La2Ni2In (Cmmm) by isotropic Eliashberg theory in PBEsol → superconducting critical temperature T<sub>c</sub> from the isotropic Eliashberg equations 1.1 K; vs measured: La2Ni2In (P4/mbm): superconducting temperature = 0.89 K (on a single crystal)
LiCu2Al (Fm-3m) by isotropic Eliashberg theory in PBEsol → superconducting critical temperature T<sub>c</sub> from the isotropic Eliashberg equations 0.0 K
cubic Li<sub>2</sub>Ca (Fd-3m) by isotropic Eliashberg theory in PBEsol → superconducting critical temperature T<sub>c</sub> from the isotropic Eliashberg equations 0.0 K
LiTiNb2In2 (P4mm) by isotropic Eliashberg theory in PBEsol → superconducting critical temperature T<sub>c</sub> from the isotropic Eliashberg equations 2.7 K
NaLaCu2Sb2 (P-6m2) by isotropic Eliashberg theory in PBEsol → superconducting critical temperature T<sub>c</sub> from the isotropic Eliashberg equations 0.0 K
trigonal K<sub>2</sub>GaPb<sub>6</sub> (P-3m1) by isotropic Eliashberg theory in PBEsol → superconducting critical temperature T<sub>c</sub> from the isotropic Eliashberg equations 3.2 K
hexagonal LaPd<sub>2</sub>H<sub>2</sub> (P6/mmm) by isotropic Eliashberg theory in PBEsol → superconducting critical temperature T<sub>c</sub> from the isotropic Eliashberg equations 0.9 K
CaZnAl3 (I4mm) by isotropic Eliashberg theory in PBEsol → superconducting critical temperature T<sub>c</sub> from the isotropic Eliashberg equations 0.0 K
tetragonal Zr<sub>2</sub>CuSb<sub>3</sub> (P-4m2) by isotropic Eliashberg theory in PBEsol → superconducting critical temperature T<sub>c</sub> from the isotropic Eliashberg equations 0.6 K
trigonal Nb<sub>3</sub>ReRu<sub>2</sub> (P-3m1) by isotropic Eliashberg theory in PBEsol → superconducting critical temperature T<sub>c</sub> from the isotropic Eliashberg equations 24.0 K
cubic LaRhBi (F-43m) by isotropic Eliashberg theory in PBEsol → superconducting critical temperature T<sub>c</sub> from the isotropic Eliashberg equations 14.1 K
tetragonal Ni<sub>6</sub>SbTe<sub>2</sub> (I4mm) by isotropic Eliashberg theory in PBEsol → superconducting critical temperature T<sub>c</sub> from the isotropic Eliashberg equations 0.0 K
hexagonal ReTc<sub>3</sub> (P-6m2) by isotropic Eliashberg theory in PBEsol → superconducting critical temperature T<sub>c</sub> from the isotropic Eliashberg equations 4.7 K
IrSi2 (Fm-3m) by isotropic Eliashberg theory in PBEsol → superconducting critical temperature T<sub>c</sub> from the isotropic Eliashberg equations 3.6 K
Ti2TlC (P63/mmc) by isotropic Eliashberg theory in PBEsol → superconducting critical temperature T<sub>c</sub> from the isotropic Eliashberg equations 0.0 K
BaTl2Ga2 (I4/mmm) by isotropic Eliashberg theory in PBEsol → superconducting critical temperature T<sub>c</sub> from the isotropic Eliashberg equations 0.2 K
Ti2AuC (P63/mmc) by isotropic Eliashberg theory in PBEsol → superconducting critical temperature T<sub>c</sub> from the isotropic Eliashberg equations 1.7 K
NaInSn6 (Fm-3m) by isotropic Eliashberg theory in PBEsol → superconducting critical temperature T<sub>c</sub> from the isotropic Eliashberg equations 7.3 K
trigonal Pd<sub>2</sub>AgH<sub>2</sub> (P-3m1) by isotropic Eliashberg theory in PBEsol → superconducting critical temperature T<sub>c</sub> from the isotropic Eliashberg equations 0.3 K
NaCl-type ScC by isotropic Eliashberg theory in PBEsol → superconducting critical temperature T<sub>c</sub> from the isotropic Eliashberg equations 6.7 K
tetragonal HfAu<sub>4</sub> (I4/m) by isotropic Eliashberg theory in PBEsol → superconducting critical temperature T<sub>c</sub> from the isotropic Eliashberg equations 0.0 K
Ba2Al2GeSi (Imm2) by isotropic Eliashberg theory in PBEsol → superconducting critical temperature T<sub>c</sub> from the isotropic Eliashberg equations 6.0 K
tetragonal LiRuP (P4/nmm) by isotropic Eliashberg theory in PBEsol → superconducting critical temperature T<sub>c</sub> from the isotropic Eliashberg equations 0.0 K
rhombohedral LiSn<sub>2</sub>As<sub>2</sub> (R-3m) by isotropic Eliashberg theory in r2SCAN → superconducting critical temperature T<sub>c</sub> from the isotropic Eliashberg equations 2.7 K